First-principles data

## sodium platinum oxide Na2PtO3 (space group Fddd, no. 70)
r2SCAN results
ω_max: 613 cm⁻¹
highest zone-center longitudinal optical phonon frequency: 613 cm⁻¹
average phonon frequency: 341 cm⁻¹
θ_D (from mean phonon frequency): 654 K
maximum phonon gap width Δω_max: 39 cm⁻¹
zero-point energy (ZPE): 63.4 meV/atom

## intermetallic SrCaAuBi (space group F-43m, no. 216)
r2SCAN+rVV10 results
ω_max: 189 cm⁻¹
highest zone-center longitudinal optical phonon frequency: 157 cm⁻¹
average phonon frequency: 87 cm⁻¹
θ_D (from mean phonon frequency): 167 K
maximum phonon gap width Δω_max: 9 cm⁻¹
zero-point energy (ZPE): 16.2 meV/atom

## Ni2GaO2(BO3) (space group Pbam)
r2SCAN+U results
ω_max: 1362 cm⁻¹
highest zone-center longitudinal optical phonon frequency: 1361 cm⁻¹
average phonon frequency: 459 cm⁻¹
θ_D (from mean phonon frequency): 881 K
maximum phonon gap width Δω_max: 249 cm⁻¹
zero-point energy (ZPE): 85.4 meV/atom

## LaIr2B2 (space group Fddd)
r2SCAN results
ω_max: 782 cm⁻¹
average phonon frequency: 281 cm⁻¹
θ_D (from mean phonon frequency): 540 K
maximum phonon gap width Δω_max: 93 cm⁻¹
zero-point energy (ZPE): 52.3 meV/atom
specific heat c_v at 298 K: 0.189 J/g·K
measured: Debye temperature 274 K (ceramic, calorimetric, specific heat)

## fluorite-type platinum dialuminide (space group Fm-3m, no. 225)
r2SCAN results
ω_max: 330 cm⁻¹
average phonon frequency: 210 cm⁻¹
θ_D (from mean phonon frequency): 404 K
maximum phonon gap width Δω_max: 68 cm⁻¹
zero-point energy (ZPE): 39.1 meV/atom
specific heat c_v at 298 K: 0.273 J/g·K

## PbAl(OH)2F3 (space group P-1)
r2SCAN+rVV10 results
ω_max: 3562 cm⁻¹
highest zone-center longitudinal optical phonon frequency: 3562 cm⁻¹
average phonon frequency: 639 cm⁻¹
θ_D (from mean phonon frequency): 1227 K
maximum phonon gap width Δω_max: 2380 cm⁻¹
zero-point energy (ZPE): 118.9 meV/atom

## CoC6O2N6H8 (space group C2/m, no. 12)
r2SCAN+rVV10 results
remark: has imaginary modes
ω_max: 3370 cm⁻¹
highest zone-center longitudinal optical phonon frequency: 3370 cm⁻¹

## GaAl7N8 (space group Cm)
r2SCAN results
ω_max: 904 cm⁻¹
highest zone-center longitudinal optical phonon frequency: 904 cm⁻¹
average phonon frequency: 518 cm⁻¹
θ_D (from mean phonon frequency): 993 K
maximum phonon gap width Δω_max: 22 cm⁻¹
zero-point energy (ZPE): 96.2 meV/atom

## magnesium manganese oxide MgMn3O7 (space group R-3, no. 148)
r2SCAN+U results
ω_max: 735 cm⁻¹
highest zone-center longitudinal optical phonon frequency: 733 cm⁻¹
average phonon frequency: 438 cm⁻¹
θ_D (from mean phonon frequency): 841 K
maximum phonon gap width Δω_max: 0 cm⁻¹
zero-point energy (ZPE): 81.5 meV/atom

## yttrium scandium tungsten nitride YScW2N6 (space group C2/c, no. 15)
r2SCAN results
ω_max: 1058 cm⁻¹
highest zone-center longitudinal optical phonon frequency: 1054 cm⁻¹
average phonon frequency: 400 cm⁻¹
θ_D (from mean phonon frequency): 767 K
maximum phonon gap width Δω_max: 155 cm⁻¹
zero-point energy (ZPE): 74.3 meV/atom

## Na2S4O6·2H2O (space group C2, no. 5)
r2SCAN results
ω_max: 3746 cm⁻¹
highest zone-center longitudinal optical phonon frequency: 3737 cm⁻¹
average phonon frequency: 690 cm⁻¹
θ_D (from mean phonon frequency): 1324 K
maximum phonon gap width Δω_max: 1999 cm⁻¹
zero-point energy (ZPE): 128.3 meV/atom

## Ba(BrO3)2·H2O (space group C2/c, no. 15)
r2SCAN results
ω_max: 3670 cm⁻¹
highest zone-center longitudinal optical phonon frequency: 3670 cm⁻¹
average phonon frequency: 553 cm⁻¹
θ_D (from mean phonon frequency): 1060 K
maximum phonon gap width Δω_max: 1970 cm⁻¹
zero-point energy (ZPE): 102.8 meV/atom

## SiTe2 (space group I-42d)
r2SCAN+rVV10 results
ω_max: 415 cm⁻¹
highest zone-center longitudinal optical phonon frequency: 387 cm⁻¹
average phonon frequency: 171 cm⁻¹
θ_D (from mean phonon frequency): 327 K
maximum phonon gap width Δω_max: 139 cm⁻¹
zero-point energy (ZPE): 31.7 meV/atom

## intermetallic MgHfIrAl (space group F-43m, no. 216)
r2SCAN results
ω_max: 374 cm⁻¹
highest zone-center longitudinal optical phonon frequency: 343 cm⁻¹
average phonon frequency: 205 cm⁻¹
θ_D (from mean phonon frequency): 393 K
maximum phonon gap width Δω_max: 24 cm⁻¹
zero-point energy (ZPE): 38.1 meV/atom

## iron arsenide FeAs4 (space group C2/m, no. 12)
r2SCAN results
remark: may be too low, without LO-TO splitting
ω_max: 346 cm⁻¹

## C6H6NO8PrS (space group P-1, no. 2)
r2SCAN+rVV10 results
ω_max: 3517 cm⁻¹
highest zone-center longitudinal optical phonon frequency: 3517 cm⁻¹
average phonon frequency: 913 cm⁻¹
θ_D (from mean phonon frequency): 1751 K
maximum phonon gap width Δω_max: 1519 cm⁻¹
zero-point energy (ZPE): 169.7 meV/atom

## intermetallic LaNiIn (space group P-62m, no. 189)
r2SCAN results
ω_max: 195 cm⁻¹
average phonon frequency: 103 cm⁻¹
θ_D (from mean phonon frequency): 197 K
maximum phonon gap width Δω_max: 24 cm⁻¹
zero-point energy (ZPE): 19.1 meV/atom
specific heat c_v at 298 K: 0.234 J/g·K

## CaCu5-type Fe5Y
r2SCAN results
ω_max: 335 cm⁻¹
average phonon frequency: 178 cm⁻¹
θ_D (from mean phonon frequency): 341 K
maximum phonon gap width Δω_max: 0 cm⁻¹
zero-point energy (ZPE): 33.0 meV/atom
specific heat c_v at 298 K: 0.380 J/g·K

## MgHg2Se2S (space group Cmc21)
r2SCAN+rVV10 results
ω_max: 377 cm⁻¹
highest zone-center longitudinal optical phonon frequency: 377 cm⁻¹
average phonon frequency: 148 cm⁻¹
θ_D (from mean phonon frequency): 284 K
maximum phonon gap width Δω_max: 21 cm⁻¹
zero-point energy (ZPE): 27.6 meV/atom

## ZnFeC2O6 (space group P-1, no. 2)
r2SCAN+U results
ω_max: 1565 cm⁻¹
highest zone-center longitudinal optical phonon frequency: 1565 cm⁻¹
average phonon frequency: 559 cm⁻¹
θ_D (from mean phonon frequency): 1073 K
maximum phonon gap width Δω_max: 296 cm⁻¹
zero-point energy (ZPE): 104.0 meV/atom

## Na2Ca3Br8 (space group C2/m)
r2SCAN+rVV10 results
ω_max: 262 cm⁻¹
highest zone-center longitudinal optical phonon frequency: 261 cm⁻¹
average phonon frequency: 119 cm⁻¹
θ_D (from mean phonon frequency): 229 K
maximum phonon gap width Δω_max: 11 cm⁻¹
zero-point energy (ZPE): 22.2 meV/atom

## rubidium silver telluride RbAgTe (space group P6_3/mmc, no. 194)
r2SCAN+rVV10 results
ω_max: 156 cm⁻¹
highest zone-center longitudinal optical phonon frequency: 154 cm⁻¹
average phonon frequency: 83 cm⁻¹
θ_D (from mean phonon frequency): 160 K
maximum phonon gap width Δω_max: 14 cm⁻¹
zero-point energy (ZPE): 15.5 meV/atom

## BeZnGe2N4 (space group I-4, no. 82)
r2SCAN results
ω_max: 863 cm⁻¹
highest zone-center longitudinal optical phonon frequency: 863 cm⁻¹
average phonon frequency: 473 cm⁻¹
θ_D (from mean phonon frequency): 908 K
maximum phonon gap width Δω_max: 112 cm⁻¹
zero-point energy (ZPE): 88.0 meV/atom

## Rb2BeF4 (space group Pnma)
r2SCAN results
ω_max: 884 cm⁻¹
highest zone-center longitudinal optical phonon frequency: 884 cm⁻¹
average phonon frequency: 280 cm⁻¹
θ_D (from mean phonon frequency): 537 K
maximum phonon gap width Δω_max: 242 cm⁻¹
zero-point energy (ZPE): 52.0 meV/atom